DFT results

r2SCAN+U gives Co3Mn2Cr3O16 in Cm a Co 3d electron count per atom (filled states) of 6.9, an occupied Co 3d band center relative to the valence band maximum of -4.21 eV, a Mn 3d electron count per atom (filled states) of 4.8, an occupied Mn 3d band center relative to the valence band maximum of -4.66 eV, a Cr 3d electron count per atom (filled states) of 3.9 and an occupied Cr 3d band center relative to the valence band maximum of -3.33 eV. PBEsol gives orthorhombic Sc5Ge4 in Pnma, no. 62 an energy below which phonons contribute half of the electrical resistivity at 77 K of 12 meV. r²SCAN predicts that spinel Lu2MgS4 has a Froehlich coupling parameter of the electron polaron of 1.39, an Eb (electron polaron) of 57 meV, a polaron-renormalized electron effective mass of 0.57 m0, a hole polaron coupling constant (Froehlich alpha) of 2.06, a hole-polaron binding energy Eb of 85 meV and a polaron-renormalised hole mass of 1.7 m0. PBEsol+SOC gives a (001) slab of rock-salt CeSb (6.3 Å film) a density of states within about 0.2 eV of the Fermi energy of 4.447 states/eV per atom, a largest local spin magnetic moment μ_spin of 0.776 μB and a largest orbital moment magnitude on any atom of 0.760 μB. r2SCAN + spin-orbit coupling predicts that trigonal Bi4GeTe7 in P-3m1, no. 164 (remark: The undoped crystal's own electrons and holes change the coefficient by 10 μV/K or more up to 10¹⁹ per cm³ at 300 K, up to 10²⁰ at 600 K and up to 10²⁰ at 900 K, and the second set's often at heavier doping and lower temperature too. Those values hang on the gap, and on giving electrons and holes the same relaxation time. r2SCAN can close a real gap. HSE06 gives these bands a gap of 0.01 eV) has an intrinsic Seebeck coefficient at 600 K with DOS scattering of -35 μV/K and an intrinsic Seebeck coefficient at 900 K with DOS scattering of -46 μV/K. r²SCAN gives Au5In4Sn in I4/m a calculated band gap of 0.0 eV. r²SCAN predicts that tetragonal Ni9Sn2Te in P4/mmm, no. 123 has a formation enthalpy of -0.1 eV atom⁻¹. B3LYP gives pyrochlore Nd2Zr2O7 a mean atomic volume of 14 Å³ per atom. Experimentally, it has a volume of 13.86 Å³/atom (diffraction). r²SCAN gives tetragonal V2Ru3In in P4/mmm, no. 123 a real dielectric function ε1(633 nm) of 14 and an ε2 at 633 nm of 38. r2SCAN+rVV10 gives triclinic C4H5N3I2 in P-1, no. 2 a ⟨V_Bader⟩(C) of 9.4 Å3, a ⟨V_Bader⟩(H) of 6.6 Å3, a ⟨V_Bader⟩(N) of 12.2 Å3 and a ⟨V_Bader⟩(I) of 42.9 Å3. r²SCAN gives monoclinic Cu2TaO3 in P2/c, no. 13 an energy relative to the most stable decomposition products of 43 meV atom⁻¹, a cohesive energy of the solid of 5.93 eV atom⁻¹ and a total density of states (TDOS) at EF of 0.05 per eV per atom. r²SCAN gives orthorhombic Cu2SnP in Pmmn, no. 59 a reflectance at 450 nm of 67 %, a reflectance at 550 nm of 72 %, a reflectance at 633 nm of 75 % and a reflectance at 650 nm of 75 %. r²SCAN predicts that monoclinic Mg8RhGa2 in C2/m, no. 12 has an elastic constant C46 of -3.3 GPa. r²SCAN predicts that La2Pd2Ag in P4/mbm has a real dielectric function ε1(633 nm) of -3.5 and an ε2 at 633 nm of 14. r²SCAN gives CaNiIn5 in P4/mmm a formation enthalpy of -0.3 eV atom⁻¹. HSE06 gives rhombohedral Ba2MgV2O8 in R-3m, no. 166 a mean atomic volume of 15 Å³ per atom. r²SCAN predicts that tetragonal SrCu6Sb2 in P4/mmm, no. 123 has a reflectance at 450 nm of 41 %, a reflectance at 550 nm of 52 %, a reflectance at 633 nm of 52 % and a reflectance at 650 nm of 52 %. HSE06 predicts that Tl2Y2PaSe6 in C2/m has a calculated band gap of 2.2 eV. HSE06 predicts that wurtzite ZnO in P63mc, no. 186 (+1.6% biaxial strain in the (11-20) plane, other dimensions held) has a calculated minimum vertical band gap of 2.233 eV. When unstrained ZnO (P63mc) is measured, the band gap is 3.37 eV (300 K). r²SCAN gives a (21-1) slab of triclinic Zn3(HPO4)(SeO3)2·H2O in P-1, no. 2 (O termination above HO8Se) a shift of the outer O atoms toward the vacuum, relative to the slab midplane of 0.12 Å. r²SCAN gives tetragonal HfPt6Zn in P4/mmm, no. 123 a mean imaginary part of the interband dielectric function from 800 to 2500 nm of 31. MACE-MPA-0 (machine-learned potential) predicts that orthorhombic BaZnTe2O7 in Ama2, no. 40 (-1% biaxial strain in the (001) plane) has a minimum optical phonon frequency ω_min at the Γ point (imaginary modes negative) of 49.83 cm^-1. r²SCAN predicts that HfZrGe2 in R-3m has a (ρλ)_max (worst transport axis) of 35.9 ×10⁻¹⁶ Ω m². LDA gives the Hf_Sc^× defect in tetragonal Sc2HfPt9 in P4/mmm, no. 123 (24-atom cell, from the pure elements) (remark: doubtful: it includes the strain energy of another functional's geometry) a formation enthalpy of -0.4 eV.